Calculated properties

Task: estimate the PET-OMAD-S (machine-learned potential) result for hcp rhenium (+1.2% equibiaxial strain in (0001)).
Answer: minimum optical phonon frequency ω_min at the Γ point (imaginary modes negative) 112.9 cm^-1

Q: What does DFT (r2SCAN) give for Cu3LaBa3O8 [I4mm, no. 107]?
A: The maximum on-site magnetic moment is 0.71 μ_B, the magnetization is 0.00 T, the absolute value of the spin polarization at E_F is 0.0 % and the min(E_non-FM) − E_FM is -94 meV per magnetic atom.

Q: What does DFT (PBEsol) give for CuBiPCl [Pmn21]?
A: The crystal density is 6.376 g cm⁻³, the avg. NN distance r_NN is 2.356 angstrom, the lattice parameter a is 3.961 angstrom, the unit cell dimension b is 9.688 angstrom, the c-axis length is 4.600 angstrom and the average nearest-neighbor distance at the 4-coordinate Cu site is 2.318 angstrom.

Task: estimate the PBE+D3(BJ) result for a freestanding sheet of romarchite (tin(II) oxide) (2L).
Answer: energy of cleavage 0.57 J/m2

Task: estimate the DFT (PBEsol) result for NaGaSe2 [I-42d].
Answer: mean atomic volume 26.1 Å³ per atom

Q: What does r²SCAN+rVV10 give for germanium(II) bromide (GeBr2) [P-3, no. 147]?
A: The formation energy with respect to competing phases is 8 meV atom⁻¹.

Task: estimate the DFT (PBE) result for Nb8C4Te7 [P3m1].
Answer: crystal density 6.67 g cm⁻³, formation energy with respect to competing phases 45 meV atom⁻¹, E_coh 5.98 eV atom⁻¹ and N(E_F) 0.26 per eV per atom

Task: estimate the DFT (r2SCAN) result for MgRhH [P4/mmm].
Answer: resistivity ρ at 300 K 5.2 μΩ-cm

Task: estimate the GW (G0W0@PBE) result for wurtzite ZnS [P63mc] (+2.4% uniaxial strain along [0001]).
Answer: calculated VBM–CBM gap 3.28 eV
Experimentally, unstrained ZnS (2H, P63mc) has a band gap of 3.91 eV (2 K, gap at Gamma).

Q: What does DD-RSH-CAM with spin-orbit coupling give for GaNaTe2 [I4/mcm, no. 140]?
A: The calculated E_g^dir − E_g (DD-RSH-CAM) is 0.25 eV.

Task: estimate the DFT (r2SCAN) result for PbZr3H [Pm-3m, no. 221].
Answer: formation enthalpy -0.36 eV atom⁻¹

Task: estimate the DFT (r2SCAN) result for Au4Al [P213].
Answer: mean atomic volume 17.0 Å³ per atom
As measured, Au4Al (P213) has a volume of 16.59 Å³/atom (diffraction).

Q: What does DFT (PBE) give for indium monophosphide (InP) (-1.2% strain applied along the [111] axis)?
A: The average electron effective mass is 0.04 m_e.
When unstrained InP (cubic, F-43m) is measured, the electron mass is 0.08 m_e.

Task: estimate the the Bethe-Salpeter equation (on r²SCAN's bands) result for Cs3CdH4F [I4/mcm].
Answer: BSE binding energy of the lowest singlet exciton 0.706 eV, energy offset ΔE of the lowest optically bright exciton from the lowest singlet state 0.000 meV, total oscillator strength per unit volume of the lowest-energy bright exciton 1.90 per nm³, oscillator strength of the first bright exciton along its strongest polarization direction 2.8 per nm³ and ΔE_ST 441.6 meV

Q: What does DFT (r2SCAN) give for RhAuO2 [R-3m, no. 166]?
A: The crystal density is 10.85 g cm⁻³, the formation energy with respect to competing phases is 57 meV atom⁻¹ and the E_coh is 4.30 eV atom⁻¹.

Q: What does DFT (PBE) give for disodium acetylide (NaC) [I4_1/acd, no. 142]?
A: The crystal density is 1.60 g cm⁻³ and the E_coh is 4.25 eV atom⁻¹.
Experiment gives it a density of 1.575 g/cm³ (tetragonal).